Calculated properties

1. ScAlN₂ [P3m1]: RPBE calculated energy gap 3.1 eV
2. GaBP₂ [P3m1], +1.2% biaxial strain in the (0001) plane: SCAN effective mass of electrons 0.32 m_0
3. CaLa₂SbPo₂ [P3̄m1]: r2SCAN+rVV10 volume 35 Å3/atom
4. MgIn2S4 [Fd-3m]: PET-MAD-S 1.6 (machine-learned potential) volume 22 Å3/atom; vs lab value: volume 21.80 Å³/atom (diffraction)
5. YWN₃ [Pna2₁]: r2SCAN volume 12 Å3/atom
6. Mg₂AgGa [Fm3̄m]: r2SCAN, for the best-conducting or the mean polarisation lowest plasmon energy (best-conducting or mean polarization) 11.88 eV
7. vanadium dioxyfluoride [Cc]: r2SCAN+U formation energy per atom -2.5 eV per atom
8. Th3P4-type Th₃Sb₄: PBEsol, at 300 K with vibrations atomic volume at 300 K with phonon contributions (PBEsol) 29.19 Å3/atom; vs lab value: volume 29.51 Å³/atom (diffraction)
9. BaSbSe₂I [P2₁2₁2₁]: r2SCAN electronic part of the relative permittivity at the r²SCAN level 6.67
10. KTa(PO₄)₂ [R3̄]: r2SCAN formation energy per atom -2.7 eV per atom
11. In3BN4 [R-3m]: PET-OMat-S (machine-learned potential) lowest ω_opt(Γ) (< 0 if imaginary) -613.1 cm^-1
12. ScMg2Zr2 [I4/mmm]: PBEsol with the coupling to phonons linear specific heat coefficient 18.60 mJ/(mol K²)
13. nickel trifluoride [R3̄], double counting: following, kelvin: 600: PBEsol+DMFT at 600 K with no U on the anions, paramagnetic DMFT spectral gap in the paramagnetic state 1.3 eV, largest long-time local moment (z component, paramagnetic DMFT) 1.8 Bohr magnetons, largest equal-time local moment along one axis in DMFT 1.85 Bohr magnetons
14. CaCN2 [R-3m]: PBEsol lowest ω_opt(Γ) (< 0 if imaginary) 249.2 cm^-1, κl,avg (300 K) 15.07 W/(m K), κph(300 K) perpendicular to the c axis 15.19 W/(m K), lattice thermal conductivity κL along c at 300 K 14.83 W/(m K), average lattice thermal conductivity of the isotopically pure crystal at 300 K 15.26 W/(m K)
15. AlB2-type niobium diboride [P6/mmm]: r2SCAN bulk resistivity × MFP, basal plane 6.136 10⁻¹⁶ Ω m², out-of-plane (c-axis) ρλ product 5.851 10⁻¹⁶ Ω m²
16. BaAg₄TeSe₂ [R3̄m]: r2SCAN+rVV10 total magnetic moment per atom 0.0 μB per atom